| Crystal | Symmetry | Case | Theory | Remark | Result | expt. |
|---|---|---|---|---|---|---|
| InScN2 | P3m1 | ordered P3m1 structure with 38% unlike-atom pairs | DFT (PBE) | doubtful: it includes the strain energy of another functional's geometry | energy relative to the P3m1 order with 25% unlike pairs 4.110 meV/atom | - |
| CeTl | P4/mmm | - | r2SCAN meta-GGA | - | largest atomic moment 1.29 μB; magnetisation 0.00 T; size of the spin polarisation at Fermi level 0.0 %; lead of parallel spins over the best other order -5 meV per magnetic atom | - |
| Ga3AlN2SbP | Cm | SL with (m, n) = (1, 1) | MACE-MPA-0 (machine-learned potential) | - | elastic Debye temperature 278.5 K | - |
| Li2CoGeS4 | Pc | - | r2SCAN meta-GGA | - | formation energy -0.9 eV per atom | - |
| HgZn4S5 | I-4 | - | r²SCAN+rVV10 | - | density 5.06 g/cm³; energy above competing phases 13 meV/atom; cohesive energy 3.10 eV/atom | - |
| Er2PdSn6 | Cmmm | - | r2SCAN meta-GGA | - | density 8.65 g/cm³; states at Fermi level 0.317 per eV per atom | - |
| Hf2O(PO4)2 (hafnium oxide phosphate) | Cmce | - | r2SCAN meta-GGA | - | calculated band gap 5.5 eV | - |
| TiMoAl4 | Amm2 | +2% (010) biaxial strain | EAM (force field) | doubtful: it relaxed to a cell whose proportions differ from the given one's by over 8% | energy relative to the unstrained cell 1.945 meV/atom; mean in-plane stress, positive in tension 0.835 GPa | - |
| EuGa2Te4 | I422 | - | DFT (PBE) | - | largest atomic moment 6.88 μB; magnetisation 0.00 T; size of the spin polarisation at Fermi level 0.0 %; lead of parallel spins over the best other order -1 meV per magnetic atom | - |
| SiGe3S4Se4 | P1 | - | DFT-LDA | doubtful | hole mass (harmonic mean over directions) 0.555 m_e | - |
| Ti2NbCN2 | I4/mmm | - | PET-MAD-S 1.6 (machine-learned potential) | without LO-TO splitting | highest zone-center phonon 589 cm⁻¹ | - |
| CaC2 (calcium acetylide) | I4/mmm | at 10 GPa | DFT (PBEsol) | without LO-TO splitting | highest zone-center phonon 1886 cm⁻¹ | CaC2 (I4/mmm) at ambient pressure: highest zone-centre phonon 1864 cm⁻¹ (powder, Raman at room temperature) |
| RbRh2As2 | I4/mmm | (0 0 1) surface plane, another cut of the same face | DFT (PBE) | - | surface energy 0.4 J/m² | - |
| delafossite copper tantalum nitride | - | - | r²SCANh | - | calculated least direct gap 1.60 eV; density 9.17 g/cm³; energy above competing phases 135 meV/atom | - |
| LiAgS2 | Pnnm | - | DFT (PBEsol) | without LO-TO splitting | highest zone-center phonon 327 cm⁻¹ | - |
| RbCo2F7 | P4/mbm | - | r2SCAN meta-GGA | - | calculated least direct gap 0.76 eV | - |